Calculated properties

[HSE06+D3(BJ)] Sr2ZnMoO6 in I4/m, Ta substituting for Mo, 1 in 4: calculated widest gap in the density of states around EF = 3.145 eV, calculated E_LUMO − E_HOMO = 0.000 eV, largest local magnetic moment (spin contribution) = 0.134 μB; vs observed: undoped Sr2ZnMoO6 (I4/m): band gap 2.7 eV (powder, diffuse reflectance)
[PBEsol+D3(BJ)] LiOH in P4/nmm, neutral Li vacancy, 48-atom cell: calculated widest gap in the density of states around EF = 4.254 eV, calculated E_LUMO − E_HOMO = 0.000 eV
[GGA-PBE] AlAsGaSb in P3m1, Ge_Sb defect, ε_biaxial = -2%, strain plane (0001) in the ordered-cell basis, doping level 1/9: calculated widest gap in the density of states around EF = 0.364 eV, calculated E_LUMO − E_HOMO = 0.000 eV
[HSE06] ordered Zr0.5Ti0.5S2 in P2_1/m, V_S[0] defect (next to 1 Ti and 2 Zr), 24-atom supercell (remark: doubtful: the moment doesn't fit the electron count, so bands are partly filled on this k-mesh): calculated widest gap in the density of states around EF = 0.648 eV, calculated E_LUMO − E_HOMO = 0.000 eV, total spin magnetic moment of the cell = 1.5 μB, largest local magnetic moment (spin contribution) = 0.754 μB
[optB86b-vdW] BiSb5Te9 in P1, V_Te[0] defect (site 4 of 9), 30-atom supercell: calculated widest gap in the density of states around EF = 0.296 eV, calculated E_LUMO − E_HOMO = 0.296 eV
[HSE06@PBE] ordered Sb2S1.5Se1.5 in Pm: calculated widest gap in the density of states around EF = 1.280 eV, calculated E_LUMO − E_HOMO = 1.280 eV; vs observed: Sb2S1.5Se1.5 (alloy, Pnma): band gap 1.33 eV (nanostructure, optical absorption)
[GGA-PBEsol] Na2NiAlF7 in Imma, neutral Ni vacancy, 44-atom cell: calculated widest gap in the density of states around EF = 3.083 eV, calculated E_LUMO − E_HOMO = 0.000 eV
[HSE06] ordered In0.5Ga0.5S in P-6m2, Zn_Ga defect, 1/8 substitution (remark: doubtful: the moment doesn't fit the electron count, so bands are partly filled on this k-mesh): calculated widest gap in the density of states around EF = 1.423 eV, calculated E_LUMO − E_HOMO = 0.000 eV, total spin magnetic moment of the cell = 0.500 μB, largest local magnetic moment (spin contribution) = 0.084 μB